First-principles data

With r²SCAN+rVV10, we obtain for triclinic ordered AuTe1.5Se0.5 in P-1, No. 2 an Au 5d orbital occupancy per atom of 9.5, a centre of gravity of the occupied Au 5d states with respect to the Fermi energy of -4.97 eV, a Te 5s orbital occupancy per atom of 1.9, a centre of gravity of the occupied Te 5s states with respect to the Fermi energy of -11.75 eV, a Te 5p orbital occupancy per atom of 4.1 and a centre of gravity of the occupied Te 5p states with respect to the Fermi energy of -3.65 eV.

With r²SCAN+rVV10, we obtain for rhombohedral Ba$_{2}$AuO$_{2}$Br in R-3m, rhombohedral a B/G of 3.40, a compressional wave velocity of 3.30 km s⁻¹, a shear wave velocity of 1.52 km s⁻¹, an average speed of sound of 1.71 km s⁻¹, a Θ$_{D}$ of 171 K and a theoretical minimum κ$_{L}$ of 0.40 W/(m·K).

Calculations on monoclinic BaAg$_{2}$SiSe$_{2}$S$_{2}$ in C2, monoclinic with r²SCAN+rVV10 yield a principal component of the electric field gradient at the silver site of 10.9 ×10²¹ V/m², an EFG asymmetry (Ag) of 0.02, a principal component of the electric field gradient at the barium site of -2.76 ×10²¹ V/m², an EFG asymmetry (Ba) of 0.23, an absolute value of eQV_zz/h at the barium nucleus of 15.7 MHz and a highest-frequency Ba NQR line of 7.94 MHz.

Calculations on trigonal Zn$_{3}$Ga$_{4}$Al$_{2}$ in P3m1, trigonal with DFT-r2SCAN yield a Zn 3d projected DOS at the Fermi level (states/eV per Zn atom) of 0.010, a Ga 4s projected DOS at the Fermi level (states/eV per Ga atom) of 0.12, a Ga 4p projected DOS at the Fermi level (states/eV per Ga atom) of 0.29 and an Al 3p projected DOS at the Fermi level (states/eV per Al atom) of 0.29.

Calculations on Y3InO6 in Cmc21 with DFT-r2SCAN yield a frequency of the highest phonon mode of 659 cm⁻¹, a highest LO phonon frequency at Γ of 659 cm⁻¹, a centroid of the phonon DOS of 317 cm⁻¹, a Debye temperature from the first moment of the phonon density of states of 609 K, a maximum phonon gap of 0 cm⁻¹ and a zero-point energy of 59.0 meV per atom.

With DFT-r2SCAN, we obtain for Hf5In4Al in P4/mmm an elastic constant C$_{11}$ of 197 GPa, an elastic constant C$_{12}$ of 62.8 GPa, an elastic constant C$_{13}$ of 71.9 GPa, an elastic constant C$_{33}$ of 170 GPa, an elastic constant C$_{44}$ of 83.3 GPa and an elastic constant C$_{66}$ of 39.6 GPa.

With r²SCAN+rVV10, we obtain for PdBi2 in I4/mmm a mean Bader effective charge Q$_{B}$ of Pd of -0.44 e and a mean Bader effective charge Q$_{B}$ of Bi of 0.22 e.

With MS-PBEl, we obtain for neutral Ga on the Pt site in tetragonal PtNi$_{2}$Ga in I-4m2, tetragonal (supercell of 32 atoms) an average DOS within approximately ±0.4 eV of the Fermi level of 0.956 states/eV per atom.

Calculations on H at an interstitial site in triclinic Ag$_{2}$Mo$_{2}$O$_{7}$ with DD-RSH-CAM (remark: further charges may be stable) yield a (+1/0) level relative to the valence band maximum of 2.79 eV and a donor ionization energy (+1/0) of 1.28 eV.

Calculations on tetragonal CaPd$_{3}$Ge in P4mm, tetragonal with DFT-r2SCAN yield an electronic DOS at the Fermi energy of 0.23 per eV per atom.

Calculations on CaCl2 in Fm-3m with DFT-HSE06 yield a calculated energy band gap of 6.29 eV. Experiment gives CaCl2 (Pnnm) a band gap of 10.5 eV (single crystal, XPS and quantum yield).

Calculations on RbLiPm2Se4 in Cmcm with DFT-HSE06 (remark: 4f levels left out) yield a calculated energy band gap of 2.19 eV.

Calculations on monoclinic NbOI$_{2}$ in C2, monoclinic with DFT-HSE06 yield a calculated minimum vertical gap between the valence and conduction bands of 1.76 eV, a calculated SOC-corrected band gap of 1.62 eV and a calculated E$_{g}$^dir (with SOC) of 1.69 eV. In the lab, NbOI2 (C2) shows an optical gap of 1.74 eV (nanostructure, 100 nm, optical absorption).

With DFT-HSE06, we obtain for orthorhombic KBiCd$_{2}$F$_{8}$ in Pmmm, orthorhombic a calculated minimum vertical gap between the valence and conduction bands of 5.86 eV, a calculated SOC-corrected band gap of 5.21 eV and a calculated E$_{g}$^dir (with SOC) of 5.51 eV.

With r²SCAN+rVV10, we obtain for monoclinic C$_{6}$H$_{22}$N$_{2}$O$_{6}$P$_{2}$ in P2$_{1}$/c, monoclinic a calculated energy band gap of 7.01 eV.

Calculations on orthorhombic KCuAlF$_{6}$ in Pnma, orthorhombic with r²SCAN+U yield a K 3p orbital occupancy per atom of 6.0, an occupied K 3p band centre relative to the VBM of -10.35 eV, a Cu 3d orbital occupancy per atom of 9.1, an occupied Cu 3d band centre relative to the VBM of -2.65 eV, an Al 3p orbital occupancy per atom of 0.5 and an occupied Al 3p band centre relative to the VBM of -4.31 eV.

With r²SCAN+U, we obtain for rhombohedral CaNiPt$_{3}$O$_{8}$ in R-3m, rhombohedral an energy above the ground-state hull of 13 meV per atom, a crystal density of 7.54 g/cm3 and a formation enthalpy with spin-orbit coupling of -1.263 eV per atom.

With DFT-HSE06, we obtain for Ta on U's site in K2UO4 in I4/mmm a (+1/0) level relative to the valence band maximum of 1.56 eV, a donor ionization energy (+1/0) of 2.36 eV, an acceptor ionization energy (0/−1) of 1.57 eV and a (0/−1) level's depth below the conduction band minimum of 2.34 eV.

With r²SCAN+rVV10 shifted to the HSE06 gap, we obtain for triclinic C$_{11}$H$_{17}$ClO$_{2}$ in P-1, triclinic a refractive index for 589 nm light polarised at an angle of 38° to the a-axis of 1.61, an index of refraction at 589 nm for light polarized almost perpendicular to the ac-plane of 1.65 and a refractive index at 589 nm at 47° to the c axis of 1.74.

Calculations on monoclinic SrLaO$_{2}$At in P2$_{1}$/m, monoclinic with r²SCAN+rVV10 yield an energy separation ΔE to the next valence band of 0.01 eV.

Calculations on orthorhombic TlCaRhF$_{6}$ in Imma, orthorhombic with DFT-HSE06 yield a calculated energy band gap of 3.52 eV.

Calculations on chalcopyrite-ordered GaSb$_{0.5}$As$_{0.5}$ (at a temperature of 600 K) with r²SCAN+rVV10 yield a size of cubic forces relative to harmonic forces in per cent for classical thermal motion of 24, a four-phonon share of heat-carrying phonon scattering in per cent of 17 and a percentage of lattice thermal conductivity from wave-like tunnelling of 2.

Calculations on Zr6NiAu2 in P-62m with DFT-r2SCAN yield a CIELAB lightness L* of 81, an a* value of -4, a b* coordinate in CIELAB colour space of 4 and a CIELAB chroma of 6.

With r²SCAN+U, we obtain for monoclinic CaLaV$_{2}$O$_{6}$ in Pm, monoclinic a hole effective mass along a direction 7° from [10−1] of 1.8 m_0 and a hole effective mass along a direction 7° from [101] of 2.4 m_0.

With r²SCAN+SOC, we obtain for MnO2 in Pnnm a largest single-site spin moment (m$_{max}$) of 2.684 Bohr magnetons and a maximum absolute site-resolved orbital moment m$_{orb}$ of 0.017 Bohr magnetons. Experimentally, MnO2 (P42/mnm) has an ordered moment of 2.34 μB (for Mn).

Calculations on hexagonal MgAu$_{2}$Ga in P6$_{3}$/mmc, hexagonal with G₀W₀@r²SCAN yield a G0W0 electron lifetime at 2 eV of 16.0 fs, an inelastic mean free path of electrons at 2 eV from one-shot GW of 13.4 nm, an inelastic mean free path of electrons at 5 eV from one-shot GW of 3.2 nm, a G0W0 hole lifetime at 2 eV of 12.2 fs and a G0W0 hole inelastic mean free path at 2 eV of 10.7 nm.

Calculations on monoclinic CaLa$_{2}$Se$_{4}$ in P2/m, monoclinic (at a temperature of 600 K) with r²SCAN+rVV10 yield a median v$_{g}$ (heat carriers, highest-κ direction) of 1.4 km s⁻¹ and a median heat-carrier lifetime in the most thermally conductive direction of 5.8 ps.

With BEEF-vdW, on RPBE's structures, we obtain for the trigonal Mg$_{6}$Zr$_{2}$C(0001) surface in P-3m1, trigonal (slab: large) an E$_{ads}$(H) from BEEF-vdW of -0.04 eV, an E$_{ads}$(N) from BEEF-vdW of -0.66 eV and a hydrogen adsorption energy minus nitrogen adsorption energy with the BEEF-vdW functional of 0.62 eV.

With r²SCAN+rVV10, we obtain for orthorhombic ordered CdSe$_{0.75}$S$_{0.25}$ in Pmn2$_{1}$, orthorhombic a √⟨u²⟩ per Cartesian component for Cd at 298 K of 0.149 Å, a √⟨u²⟩ per Cartesian component for Se at 298 K of 0.132 Å and a √⟨u²⟩ per Cartesian component for S at 298 K of 0.129 Å.

Calculations on a complex of Al-site Li and H at an interstitial site in wurtzite AlN with DFT-HSE06 (remark: another spin is within 0.1 eV) yield a defect magnetic moment μ in the q = +1 state of 2 Bohr magnetons.

Calculations on orthorhombic BN in Fmm2, orthorhombic (under +4.5% shear between [100] and [010]) with DFT-HSE06 (remark: doubtful: the k-points may have missed a band edge, or a crossing of bands) yield a calculated E$_{g}$^dir of 5.876 eV. When BN (hexagonal (h-BN), P63/mmc) is measured, the smallest direct gap is 6.4 eV (film, 300 K, photocurrent spectroscopy).

With r²SCAN + SOC, we obtain for conduction-band electrons in orthorhombic Rb$_{2}$As$_{3}$ in Fmmm, orthorhombic (remark: The undoped crystal's own electrons and holes change the coefficient by 10 μV/K or more up to 10¹⁸ per cm³ at 600 K and up to 10¹⁹ at 900 K, and the second set's often at heavier doping and lower temperature too. Those values, of which some even have their sign reversed, hang on the gap, and on giving electrons and holes the same relaxation time. r2SCAN usually makes a gap too narrow. HSE06 gives these bands a gap of 0.93 eV) a thermoelectric power (TEP) at 600 K with doping of 1e+18 per cubic centimetre of -596 μV K⁻¹, a thermoelectric power (TEP) at 600 K with doping of 1e+19 per cubic centimetre of -459 μV K⁻¹, a thermoelectric power (TEP) at 600 K with doping of 1e+20 per cubic centimetre of -272 μV K⁻¹ and a thermoelectric power (TEP) at 600 K with doping of 1e+21 per cubic centimetre of -126 μV K⁻¹.